Calculated properties

Calculations on monoclinic C13H11F6N4P [P2_1/m, monoclinic] with r2SCAN+rVV10 yield a me* along b of 11 m0 and an effective mass of electrons at an angle of 4° to the crystallographic c axis of 32 m0.
With r2SCAN + spin-orbit coupling, we obtain for electrons in orthorhombic In2SnO5 [Cmcm, orthorhombic] a thermopower S with 1e+18 carriers/cm³ at 600 K of -396 μV/K, a thermopower S with 1e+19 carriers/cm³ at 600 K of -207 μV/K and a thermopower S with 1e+20 carriers/cm³ at 600 K of -67 μV/K.
With r2SCAN + spin-orbit coupling, we obtain for electrons in orthorhombic AuTe2Cl [Cmcm, orthorhombic] (remark: The undoped crystal's own electrons and holes change the coefficient by 10 μV/K or more up to 10²⁰ per cm³ at 300 K, up to 10²¹ at 600 K and up to 10²¹ at 900 K, and the second set's often at heavier doping and lower temperature too. Those values hang on the overlap, and on giving electrons and holes the same relaxation time. r2SCAN can close a real gap. HSE06 gives these bands no gap) a thermopower S with 1e+18 carriers/cm³ at 600 K of -4 μV/K, a thermopower S with 1e+19 carriers/cm³ at 600 K of -5 μV/K, a thermopower S with 1e+20 carriers/cm³ at 600 K of -20 μV/K and a thermopower S with 1e+21 carriers/cm³ at 600 K of -88 μV/K.
With r2SCAN+rVV10, we obtain for Cs2LiScI6 [P-3m1] a ΔEf of -1.61 eV atom⁻¹.
With r2SCAN, we obtain for La2MgO2Se2 [P-4m2] a hole eff. mass (ab plane) of 0.85 m0 and a mh* along c of 5.5 m0.
Calculations on monoclinic PdTaNbTe6 [Cm, monoclinic] with PET-OMAD-S (machine-learned potential) (remark: doubtful: it includes the strain energy of another functional's geometry) yield a ΔEf of -0.38 eV atom⁻¹.
With PBEsol, we obtain for monoclinic Sr3Au2In7 [C2/m, monoclinic] a ΔEf of -0.44 eV atom⁻¹.
With r2SCAN+rVV10, we obtain for a (110) slab of monoclinic Rb2Hg3Sn2S8 [P2_1/c, monoclinic] a surface energy of 0.36 J m⁻².
Calculations on SrPtPdGa2 [I-4m2] with PBEsol yield a calculated bandgap of 0.00 eV.
Calculations on hexagonal ZrCoSn [P-62m, hexagonal] with r2SCAN yield a plasma frequency ωp of 1.77 eV, a √⟨v_F²⟩ of 3.16 ×10⁵ m/s, a ρ0 × λ of 51.6 ×10⁻¹⁶ Ω m², a ħω_p,min of 0.87 eV, a highest plasma frequency ωp in any direction of 2.81 eV and a ρλ product along the best axis of 20.7 ×10⁻¹⁶ Ω m².
With HSE06, we obtain for a Si atom occupying a Ga lattice site complexed with an Al atom occupying a Ga lattice site in GaN an Eb (Fermi level at the valence band maximum, energy released on pairing) of -0.02 eV, an Eb (Fermi level in the middle of the gap, energy released on pairing) of -0.02 eV, an Eb (Fermi level at the conduction band minimum, energy released on pairing) of -0.02 eV and an Eb (neutral pair from neutral constituents, energy released on pairing) of -0.02 eV.
Calculations on Sr2ZnSi [P21/m] with r2SCAN yield a ΔEf of -0.39 eV atom⁻¹.
With HSE12, we obtain for tetragonal Sr2HfSe4 [I4/mmm, tetragonal] a calculated lowest direct bandgap of 1.488 eV.
With r2SCAN, we obtain for orthorhombic Sr7Ru3O13 [Pbam, orthorhombic] a ρ of 5.76 g/cm3, a formation energy with respect to competing phases of 6 meV/atom, an E_coh per atom of 5.38 eV atom⁻¹ and a N(EF) of 0.18 per eV per atom.
Calculations on orthorhombic ordered CaRu2GeAs0.5P0.5 [Amm2, orthorhombic] with r2SCAN yield a ρ of 6.988 g/cm3, a mean nearest-neighbor separation of 2.520 Å, a lattice constant a of 5.916 Å, a b lattice parameter of 5.910 Å, a c of 9.999 Å and a mean bond length at the As site for 5-fold coordination of 2.464 Å.
Calculations on tetragonal Cs3ZrOF5 [I4mm, tetragonal] with r2SCAN yield a main component Vzz of the EFG tensor at Zr of -10.8 ×10²¹ V/m², an asymmetry parameter η of the Zr EFG tensor of 0.00, a magnitude of e²qQ/h at the Zr site of 45.9 MHz, a highest Zr NQR frequency of 13.8 MHz, a main component Vzz of the EFG tensor at O of -5.24 ×10²¹ V/m² and an asymmetry parameter η of the O EFG tensor of 0.00.
Calculations on eskolaite (Cr2O3) with r2SCAN+rVV10 yield a c33 of 362 GPa, a c44 of 158 GPa and a c66 of 107 GPa. In experiments on it, the C33 is 362 GPa (single crystal) and the C44 is 159 GPa (eskolaite, 298 K).
Calculations on rhombohedral ordered Ta1.5Nb1.5Sn [R32, rhombohedral] with r2SCAN (remark: metallic, and in good metals electrons carry most of the heat) yield a bulk modulus divided by modulus of rigidity of 7.58, a vl of 4.24 km/s, a transverse sound velocity of 1.42 km/s, an average acoustic velocity of 1.62 km/s, a θD of 182 K and a κL,min of 0.56 W/mK.
Calculations on amorphous As28Sb8Te40Se24 with r2SCAN+rVV10 (remark: a learned potential made the glass; this method failed its lab check; its conductivities tend to be low) yield a κAF(300 K) of 0.137 W/mK and a thermal diffusivity (300 K) of 0.109 mm²/s.
With r2SCAN, we obtain for rhombohedral K3PS3 [R3m, rhombohedral] (remark: doubtful) a harmonic mean of the directional hole effective masses of 5.189 m0.
With r2SCAN, we obtain for tetragonal Ge [P4_32_12, tetragonal] (remark: signs depend on the cell's orientation) an EO coefficient r41 of -0.07 pm/V.
Calculations on La5InS8 [I-4] with r2SCAN yield a main component Vzz of the EFG tensor at In of 3.26 ×10²¹ V/m², an asymmetry parameter η of the In EFG tensor of 0.00, a magnitude of e²qQ/h at the In site of 60.9 MHz and a highest In NQR frequency of 10.2 MHz.
Calculations on orthorhombic BaThAlP3 [Pnma, orthorhombic] with r2SCAN yield a ρ of 5.46 g/cm3, a formation energy with respect to competing phases of 17 meV/atom and an E_coh per atom of 4.93 eV atom⁻¹.
With HSE06, we obtain for Ba2Ni2In [R-3m] a calculated bandgap of 0.00 eV.
Calculations on orthorhombic Pd2RhSe2 [Ibam, orthorhombic] with r2SCAN yield a D(EF) of 0.40 per eV per atom.
Calculations on Nb3SeI6Br [P3m1] with HSE06 yield a calculated bandgap of 1.19 eV.
With r2SCAN+rVV10, we obtain for triclinic C22H24N2NiO8 [P-1, triclinic] a magnitude of e²qQ/h at the Ni site of 9.63 MHz and a highest Ni NQR frequency of 5.42 MHz.
Calculations on K2NiF4-type Ba2ZrO4 with PBEsol yield a calculated lowest direct bandgap of 3.136 eV.
With r2SCAN, we obtain for orthorhombic TaRh3Ge3 [Pmc2_1, orthorhombic] (ISPIN = 1) a ρ of 10.86 g/cm3, an E_coh per atom of 5.58 eV atom⁻¹ and a N(EF) of 0.485 per eV per atom.
With r2SCAN, we obtain for cubic Gd3ScN [Pm-3m, cubic] an average volume per atom of 24.7 Å^3/atom.
Calculations on orthorhombic SnSi4C [Imm2, orthorhombic] with r2SCAN yield a first-shell Sn bond distance (max.) of 2.261 Å.
Calculations on tetragonal Mn2Ni9In [P4/mmm, tetragonal] with r2SCAN (remark: metallic, and in good metals electrons carry most of the heat) yield a bulk modulus divided by modulus of rigidity of 2.08, a vl of 5.77 km/s, a transverse sound velocity of 3.12 km/s, an average acoustic velocity of 3.48 km/s, a θD of 457 K and a κL,min of 1.3 W/mK.